When Al₂Ga₂N₃As (space group Cm) is calculated with DFT (PBEsol), the atomic volume is 13.3 Å^3/atom.
We ran DFT (r2SCAN) on Sr₃Mn₄Ge₄ (space group I4̄3m) and found that its atomic volume is 22.6 Å^3/atom.
We ran r2SCAN+rVV10 on Rb₂NaCeAt₆ (space group Fm3̄m) and found that its atomic volume is 49.9 Å^3/atom.
When LiZnCdGaSe4 (space group I-4) (+0.75% biaxial strain in the (110) plane) is calculated with PET-OMat-S (machine-learned potential), the atomic volume is 25.5 Å^3/atom.
We ran DFT (r2SCAN) on WIr₂Zn (space group P4/mmm) and found that its atomic volume is 14.3 Å^3/atom.
We ran DFT (r2SCAN) on LaRh₃Zn₂ (space group P6/mmm) and found that its atomic volume is 17.2 Å^3/atom.
When RbRhS₂ (space group R3̄m) is calculated with DFT (r2SCAN), the atomic volume is 21.1 Å^3/atom.
We ran DFT (r2SCAN) on VW (space group Fd3̄m) and found that its atomic volume is 14.6 Å^3/atom.
We ran r2SCAN+U on ZnMnWO₆ (space group P4₂nm) and found that its atomic volume is 10.4 Å^3/atom.
When Lu(CH3ON)2(HCO2)3 (C2) is measured, the volume is 9.54 Å³/atom (293 K, diffraction). When Lu(CH₃ON)₂(HCO₂)₃ (space group C2) is calculated with DFT (r2SCAN), the atomic volume is 9.6 Å^3/atom.
In the lab, LiMoS2 (P-1) shows a volume of 15.02 Å³/atom (diffraction). We ran r2SCANh on LiMoS2 (space group P-1) and found that its atomic volume is 15.3 Å^3/atom.
When GaTaO₄ (space group Cmmm) is calculated with DFT (r2SCAN), the atomic volume is 10.9 Å^3/atom.
We ran DFT (r2SCAN) on PtGeO₄ (space group Cmmm) and found that its atomic volume is 10.1 Å^3/atom.
When Na₆Mn₃Cl₁₄ (space group P3) is calculated with r2SCAN+U+rVV10, the atomic volume is 24.8 Å^3/atom.
When BiSF (space group P6₃mc) is calculated with DFT (r2SCAN), the atomic volume is 21.8 Å^3/atom.
When CsAsTe₂ (space group C2/c) is calculated with r2SCAN+rVV10, the atomic volume is 43.1 Å^3/atom.